Computed values

formula, symmetry, system, experimental value, theory, remark, result
dhcp Al (0001) surface, -, film thickness 4.7 Å, Al (phase not stated): work function 4.2 eV (mean of literature values), DFT-PBE, -, work function 4.2 eV
Be2C, Fm-3m, at 20 GPa, -, GW (G0W0@PBE), -, calculated band gap 2.0 eV
Mn2Fe8C, Cmmm, -, -, DFT (r2SCAN), -, shear modulus 42 GPa; Young's modulus 117 GPa
Ag3AuTe2, Pc, -, "Ag3AuTe2 (cubic petzite, I4132): band gap 0.58 eV (powder, 300 K, UV-Vis-NIR diffuse reflectance)", r2SCAN+rVV10, -, calculated band gap 0.5 eV
CoNiTa4, P4/nmm, 2 + 2 superlattice, -, DFT-PBEsol, -, density 13.79 g/cm³; mean distance to the nearest neighbour 2.535 Å; lattice constant a 4.160 Å; lattice constant c 11.71 Å; mean distance from Ni to its 8 nearest neighbours 2.545 Å; mean distance from Co to its 8 nearest neighbours 2.541 Å
NaAu2Ga2, I4/mmm, -, -, DFT (r2SCAN), -, net moment 0.0 μB per atom
trigonal CaMg2OsH8, P-3m1, -, -, DFT (r2SCAN), -, energy of formation -0.5 eV per atom
cubic BN, F-43m, ε_biax = -1% in the (111) plane, "unstrained BN (zincblende, F-43m): bulk modulus 381 GPa (single crystal, Brillouin scattering)", DFT-PBEsol, -, bulk modulus 412 GPa
tetragonal UPt2Ge2, P4/nmm, -, -, DFT (r2SCAN), -, density 13.68 g/cm³; energy above competing phases -46 meV/atom; cohesive energy 5.67 eV/atom; states at Fermi level 0.45 per eV per atom
C54-TiSi2, -, uniaxial strain ∥ [010]: +1.5%, unstrained TiSi2 (Fddd): volume 14.14 Å³/atom (diffraction), DFT-PBEsol, -, volume 14 Å³ per atom
rhombohedral CaUO4, -, -, -, DFT (r2SCAN), -, volume 13 Å³ per atom
rhombohedral AlF3, -, ε_biax = +1.5% in the (0001) plane, -, PET-OMat-S (machine-learned potential), -, "energy relative to the unstrained cell 0.774 meV/atom; mean in-plane stress, positive in tension 0.519 GPa"
orthorhombic Rb2PbF6, Cmcm, -, -, r2SCAN+rVV10, -, net moment 0.0 μB per atom
FeCl2·2H2O, C2/m, -, volume 12.57 Å³/atom (diffraction), r2SCAN+U+rVV10, -, volume 12 Å³ per atom
rock-salt SnTe, Fm-3m, at 1.5 GPa, SnTe (Fm-3m) at ambient pressure: volume 31.55 Å³/atom (diffraction), DFT-PBEsol, -, volume 30 Å³ per atom
Tl2Te2Se, Pnma, -, -, DFT (r2SCAN), -, "electronic permittivity 13.50; lowest optical vibration at Γ -18 cm⁻¹; highest vibration at Γ, with the longitudinal shift 182 cm⁻¹"
TiMoC, R3m, -, -, DFT (r2SCAN), -, energy of formation -0.5 eV per atom
trigonal SrMg2N2, P-3m1, "+1.6% uniaxial deformation along [11-20], cell otherwise fixed", -, DFT-PBEsol, -, calculated smallest direct gap 1.715 eV
GaAl5Sb5As, Pmm2, -, -, DFT (r2SCAN), -, hole mass (harmonic mean over directions) 0.261 m_e; energy of mixing from GaAl5As6 and GaAl5Sb6 in the Pmm2 structure 11.86 meV/atom
orthorhombic Na3Ag2F5 (010) surface, Immm, film thickness 9.7 Å, -, HSE06@PBE, -, calculated smallest direct gap 3.408 eV
triclinic AgC4N3, P-1, -, -, "r2SCAN, of the electrons alone", -, birefringence 0.477; refractive index 1.844
tetragonal ordered Sc0.5In0.5N, P4/mmm, -, -, SCAN, doubtful, hole mass (harmonic mean over directions) 0.515 m_e
trigonal SbSe2, P-3m1, -, -, isotropic Eliashberg theory in PBEsol, -, superconducting temperature by isotropic Eliashberg theory 6.2 K
K2MgZnF6, Fm-3m, -, -, DFT-PBE, -, mean electron mass 0.52 electron masses
rhombohedral Na5Li3Nb8O24, R3, spin-restricted, -, DFT (r2SCAN), -, calculated least direct gap 3.65 eV
α-GeTe, -, -, -, rSCAN, -, calculated smallest direct gap 0.855 eV
orthorhombic Y5Al2Sb, Cmcm, -, -, "r2SCAN, from the Fermi surface", -, mean plasma frequency 1.27 eV
Na2(OH)I, C2/m, -, -, DFT-PBE, -, volume 26 Å³ per atom
triclinic Hg2Pd2Se3S, P1, -, -, vdW-DF-cx, -, net moment 0.0 μB per atom
rhombohedral YCu3Te3, R-3, -, "YCu3Te3 (trigonal, P-3): band gap 0.72 eV (thermal gap from conductivity)", hybrid DFT (HSE06), -, calculated least direct gap 1.78 eV
monoclinic NaPb2SbTe4, C2/m, -, -, r2SCAN+rVV10, -, static permittivity 335
tetragonal AuV2F3, I4/mmm, -, -, r2SCAN+U, -, density 5.88 g/cm³; energy above competing phases 665 meV/atom; states at Fermi level 0.64 per eV per atom